Calculated properties

| Formula | Space group | Case | Method | Remark | Result | experiment |
|---|---|---|---|---|---|---|
| YPdPtAu | Pmmm | - | DFT (r2SCAN) | - | elastic constant C44 69.4 GPa; elastic constant C55 57.4 GPa; elastic constant C66 60.0 GPa | - |
| V2S3 (vanadium(III) sulfide) | R-3c, No. 167 | 6 GPa | PET-MAD-S 1.6 (machine-learned potential) | - | lowest optical phonon frequency at Γ (imaginary shown as negative) 163.2 cm⁻¹ | - |
| sodium magnesium osmium oxide Na3Mg2OsO6 | C2/m, No. 12 | - | DFT (r2SCAN) | - | ΔE_f -2.08 eV atom⁻¹ | - |
| Ba5Sr2Au2 | P-3m1 | - | DFT (r2SCAN) | - | ΔE_f -0.35 eV atom⁻¹ | - |
| Ti2S3 | R-3c | - | DFT (r2SCAN) | - | G-modulus 60.8 GPa; Young's modulus of elasticity 152 GPa; Poisson's ratio (μ) 0.25; ρ 3.57 g cm⁻³; bulk modulus under hydrostatic loading 102 GPa; universal elastic anisotropy index 0.30 | Ti2S3 (phase not stated): density = 3.584 g/cm³ |
| Y(CN2)F | P21/m | - | DFT (r2SCAN) | - | average Y Bader charge 2.30 e; average C Bader charge 1.81 e; average N Bader charge -1.64 e; average F Bader charge -0.82 e | - |
| intermetallic Ba2Ag3Sn | Fmmm, No. 69 | - | DFT (r2SCAN) | - | CIELAB lightness L* 82; CIELAB a* -3; b* 15; C* 15 | - |
| CaZnAlGe2 | P3m1 | spin-orbit: if heavy | r2SCAN with the coupling to phonons | - | Sommerfeld constant from r2SCAN with any spin-orbit coupling correction included 5.68 mJ/(mol K²) | - |
| Y2AsO | Pmmn, No. 59 | - | DFT (r2SCAN) | - | optical reflectivity R at 450 nm 27 %; optical reflectivity R at 550 nm 27 %; optical reflectivity R at 633 nm 23 %; optical reflectivity R at 650 nm 23 % | - |
| lanthanum yttrium sulfide LaY5S6 | C2/m, No. 12 | (131)-oriented surface, LaY5S6-terminated, with LaY5S6 beneath | DFT (r2SCAN) | - | specific surface energy 0.68 J/m² | - |
| strontium ruthenium germanide SrRu2Ge2 | Fddd, No. 70 | - | rMS-RPBEl | doubtful: it includes the strain energy of another functional's geometry | ΔE_f -0.48 eV atom⁻¹ | - |
| CaTiF6 (calcium hexafluorotitanate) | Fm-3m, No. 225 | +1% axial strain in the [110] direction | DFT-LDA | - | V/N 16.7 Å3/atom | unstrained CaTiF6 (R-3m): volume = 16.99 Å³/atom (diffraction) |
| tetragonal hafnium oxide | - | ε_biax = +1.2% in the (100) plane | revTPSS | - | V/N 11.1 Å3/atom | unstrained HfO2 (P21/c): volume = 11.53 Å³/atom (diffraction) |
| rubidium yttrium neptunium oxide Rb3Y3NpO8 | R-3m, No. 166 | - | r2SCAN+U | - | depth of the opposite-spin VBM below the overall VBM 1.85 eV; spin splitting between the conduction band edges 0.21 eV | - |
| Nb2Ti3Ni3Li4O16 | Cm, No. 8 | - | r2SCAN+U | - | computed E_g^dir 2.20 eV | - |
| sodium gallium tungsten oxide NaGaWO5 | C2/c, No. 15 | - | DFT (r2SCAN) | - | V/N 12.8 Å3/atom | - |